Computed values

Compound	Symmetry	Case	Theory	Result	expt.
CsSb2F7	C2/c	-	r²SCAN	F_vib including zero-point energy at 50 K 40 meV/atom; F_vib including zero-point energy at 100 K 35 meV/atom; F_vib including zero-point energy at 200 K 15 meV/atom; F_vib including zero-point energy at 298 K -15 meV/atom; F_vib including zero-point energy at 600 K -147 meV/atom; F_vib including zero-point energy at 1000 K -380 meV/atom	-
Sc2MnGa5 intermetallic	I4/mmm	-	r²SCAN	Sc 3d PDOS at EF (states/eV/Sc atom) 0.66; Mn 3d PDOS at EF (states/eV/Mn atom) 0.65; Ga 4s PDOS at EF (states/eV/Ga atom) 0.043; Ga 4p PDOS at EF (states/eV/Ga atom) 0.18	-
Si7C	Pm	at 7.5 GPa	r²SCAN	DOS within ~0.2 eV of EF 0.062 states/eV per atom	-
BaCa2MgSi2O8	P-3m1	electrons	r2SCAN + SOC	peak τ-scaled power factor σS²/τ at 300 K 3.9 ×10¹⁰ W/(m K² s); peak τ-scaled power factor σS²/τ at 600 K 15 ×10¹⁰ W/(m K² s); peak τ-scaled power factor σS²/τ at 900 K 30 ×10¹⁰ W/(m K² s)	-
Y2NiAu3 intermetallic	Pmm2	-	r²SCAN	Y 4d PDOS at EF (states/eV/Y atom) 0.85; Ni 3d PDOS at EF (states/eV/Ni atom) 0.68; Au 5d PDOS at EF (states/eV/Au atom) 0.074	-
Ni12PtGa3 intermetallic	P4/mmm	-	r²SCAN	magnetic moment per atom 0.36 μ_B/atom	-
cobalt palladium antimonide (Co3PdSb4)	P63/mmc	double counting: fixed, kelvin: 600	PBEsol+DMFT at 600 K with a fixed double counting, paramagnetic	energy gap from paramagnetic DMFT 0.0 eV; m*/m_band (DMFT) 1.30; γ_DMFT per f.u. 13.9 mJ/(mol K²); maximum persistent local magnetic moment along one axis in the paramagnetic state (DMFT) 0.20 μB; max. local √⟨m_z²⟩ (DMFT) 1.38 μB	-
Sc3B4O	R-3m	-	GGA-PBEsol	electron-phonon resistivity at 300 K 15.0 uOhm cm	-
WRuNi2 intermetallic	I4/mmm	-	r²SCAN	DOS within ~0.2 eV of EF 1.059 states/eV per atom; direction-averaged ωp 4.179 eV; in-plane Drude plasma frequency 4.164 eV; Drude ħω_p (c-axis component) 4.211 eV; direction-averaged ρλ 9.508 10⁻¹⁶ Ω m²; ρ0λ within the basal plane 9.918 10⁻¹⁶ Ω m²	-
GaOF	P41212	temp. 600 K	r²SCAN	lattice thermal conductivity along the a axis within a single 100 nm grain 2.4 W m⁻¹ K⁻¹; lattice thermal conductivity along the b axis within a single 100 nm grain 2.4 W m⁻¹ K⁻¹; intragrain lattice thermal conductivity along c for a grain size of 100 nm 6.8 W m⁻¹ K⁻¹	-
SnCl2	C2/m	-	GW (G0W0@r2SCAN)	calculated band gap Eg 3.31 eV	SnCl2 (Pnma): band gap = 3.9 eV (300 K, diffuse reflectance)
diphosphorus trisulfide	P21/c	-	r2SCAN+rVV10	lattice thermal conductivity along the most conductive direction at 300 K (BTE, r2SCAN) 10.18 W m⁻¹ K⁻¹	-